DFT results

Formula; Symmetry; System; Theory; Remark; Result; measured
Cs2PtC2; P-3m1; electrons; r²SCAN+SOC; The undoped crystal's own electrons and holes change the coefficient by 10 μV/K or more up to 10¹⁸ per cm³ at 900 K, and the second set's often at heavier doping and lower temperature too. Those values hang on the gap, and on giving electrons and holes the same relaxation time. r2SCAN usually makes a gap too narrow. HSE06 gives these bands a gap of 1.53 eV; "Seebeck coefficient S at T = 600 K and doping concentration 1e+18 cm⁻³ -542 μV K⁻¹; Seebeck coefficient S at T = 600 K and doping concentration 1e+19 cm⁻³ -348 μV K⁻¹; Seebeck coefficient S at T = 600 K and doping concentration 1e+20 cm⁻³ -188 μV K⁻¹; Seebeck coefficient S at T = 600 K and doping concentration 1e+21 cm⁻³ -90 μV K⁻¹"; -
Li₂Rb₂GeO₄; P-1, no. 2; -; r²SCAN; -; "elastic tensor component C11 111 GPa; elastic tensor component C12 19.8 GPa; elastic tensor component C13 34.8 GPa; elastic tensor component C22 93.0 GPa; elastic tensor component C23 34.5 GPa; elastic tensor component C33 60.4 GPa"; -
Zn₉Pd₂Y₃; Immm, no. 71; -; r²SCAN; -; "ωp 3.52 eV; root-mean-square Fermi velocity 4.07 ×10⁵ m/s; ρ·λ 18.1 ×10⁻¹⁶ Ω m²; plasma frequency along the direction where it is lowest 2.69 eV; highest plasma frequency ωp in any direction 4.46 eV; resistivity–mean free path product along the best axis 12.0 ×10⁻¹⁶ Ω m²"; -
AlHgSeBr; P3m1, no. 156; -; r²SCAN+rVV10; -; "Vzz at the Br nucleus 34.1 ×10²¹ V/m²; ηQ(Br) 0.00; Br quadrupolar coupling constant CQ (absolute value) 255 MHz; highest Br NQR frequency 127 MHz"; -
CuPtRh₂; I-4m2, no. 119; -; r²SCAN; -; "L* value 90; CIE 1976 a* coordinate 0.00; CIE b* 3; C*ab 3"; -
KPuP₂O₈; C2/m, no. 12; -; r²SCAN; -; "calculated Eg^dir 1.02 eV; bandgap calculated with spin–orbit coupling (SOC) 1.01 eV"; -
Sr4MnF10; I4/m; -; r²SCAN+U; -; "effective density of states in the valence band at 300 K 1.1e+21 cm⁻³; energy separation to the next valence band of the same spin 0.00 eV; ΔE to VB top of opposite spin 1.49 eV"; -
MnTiAs; P-62m, no. 189; spins parallel; r²SCAN; -; "mean density of states in a window of roughly ±0.2 eV centred on EF 0.784 states/eV per atom; spin polarisation near the Fermi level -47.56 %; maximum local spin moment 3.292 μ_B"; -
YB₃O₆; Ibam, no. 72; Mg_Y center; HSE; further charges may be stable; "(0/-1) charge transition level above the VBM 0.63 eV; (0/-1) charge transition level below the CBM 6.30 eV"; -
AgGa2S4; P-42m; -; r²SCAN; -; ΔHf -0.55 eV per atom; -
TiNb2Zn6; P6/mmm; -; r²SCAN; -; avg. Im ε_inter for λ from 800 to 2500 nm 31; -
Pt3Ir3GeSi2; P-62m; -; TASK; -; calculated energy gap 0.00 eV; -
Sr2MgWO6; I4/m; O vacancy, site 8h at 0.22 0.29 0; r²SCAN with HSE06 band edges; further charges may be stable; full width at half maximum of the emission band at 300 K for hole capture at charge +1 0.71 eV; -
Nb₃Si₅As; C2, no. 5; -; MS1; -; atomic volume 14.8 Å³/atom; -
Mo₃Ba₄O₁₀; I4/mmm, no. 139; neutral V_Mo center; r²SCAN; -; vacancy-induced Δμ_tot 3.04 μ_B; -
CrGe; -; (10-10) film, about 12 Å thick, with Ga for the outermost Ge; r²SCAN; -; E_vac − EF 4.55 eV; -
CuSc₂N; P4/mmm, no. 123; -; GGA-PBEsol; -; bulk resistivity at room temperature 25.1 uOhm cm; -
Cd₃BeS₂Se₂; R3m, no. 160; -; GGA-PBEsol; -; lowest optical phonon frequency at Γ (imaginary shown as negative) 28.78 cm-1; -
Be₂BaCs₂F₈; R-3m, no. 166; -; r²SCAN; -; "electron effective mass in the ab plane 0.48 m₀; me* along c 0.61 m₀"; -
Ga₂Rh₂ZrHfMg₂; P-4m2, no. 115; P-4m2 order with 33% unlike pairs; PET-MAD-S 1.6 (machine-learned potential); -; atomic volume 17.5 Å³/atom; -
Ga₂BeGeN₄; Pmn2₁, no. 31; -; HSE; -; calculated Eg^dir 4.01 eV; -
Bi₂Mg₂Ca; P-3m1, no. 164; -; GGA-PBEsol; without LO-TO splitting; ω_max(Γ) 234 cm-1; -
a-SiO₂–Al₂O₃–K₂O (70.1 mol% SiO₂, 16.9 mol% Al₂O₃, 13 mol% K₂O); -; -; r²SCAN with HSE06's shift; a learned potential made the glass; "calculated Eg (Tauc) 6.356 eV; n(633 nm) 1.485"; -
AlTl₃Br₆; Cmc2₁, no. 36; -; r²SCAN+rVV10; -; "hull distance 50 meV per atom; cohesive energy Ec 3.03 eV per atom; D_calc 5.08 g/cm3; formation energy with SOC -1.005 eV per atom"; -
Sn₄Pt₂Pd; R-3m, no. 166; -; r²SCAN; -; "r.m.s. band velocity at the Fermi level 1.01 ×10⁶ m/s; electron–phonon coupling-weighted log-average phonon energy ħω_log 9.2 meV; ħω̄_2 12 meV; λ⟨(ħω)²⟩ 54 meV²; phonon energy ħω where cumulative λ(ω) reaches λ/2 8.4 meV; highest phonon energy ħω_max 25 meV"; -
MgGaAlSeSTe2; P1; +0.5% biaxial strain in the (010) plane; HISS; -; calculated energy gap 2.99 eV; -
YCo3B2; P6/mmm; -; HSEsol; in its own antiferromagnetic order; magnetization M 0.00 μ_B/atom; -
hexagonal Li₂O₂; -; -; HSE; -; "calculated Eg^dir 4.69 eV; D_calc 2.38 g/cm3; energy relative to competing phases -5 meV per atom"; optical gap 3.0 eV (powder, 295 K, UV/Vis diffuse reflectance), density 2.363 g/cm³ (hexagonal)
BaP3; C2/m; at 300 K; r²SCAN+rVV10; -; "frequency at 50% cumulative lattice thermal conductivity for 100 nm grains 51 cm-1; frequency at 90% cumulative lattice thermal conductivity for 100 nm grains 119 cm-1"; -
GaAlIn₂Ni₁₂; I4/mmm, no. 139; -1.6% biaxial strain in the (001) plane; GGA-PBEsol; -; atomic volume 11.6 Å³/atom; -
rhombohedral B₄C; R-3m, no. 166; -; PBE0; -; "G (polycrystalline average) 191 GPa; Young's modulus (isotropic average) 452 GPa; isotropic Poisson's ratio 0.186; second-order elastic constant C11 532 GPa; second-order elastic constant C12 119 GPa; second-order elastic constant C13 75.8 GPa"; shear modulus 186 GPa (300 K), Young's modulus 440 GPa (ceramic, sintered), Poisson's ratio 0.207 (B4C type)
a-Si₀.₅₆Zr₀.₂₄Al₀.₂O₀.₇₆N₀.₇₆; -; -; r²SCAN+rVV10; a learned potential made the glass; "harmonic specific heat at 500 K 0.773 J/g·K; harmonic specific heat at 600 K 0.819 J/g·K"; -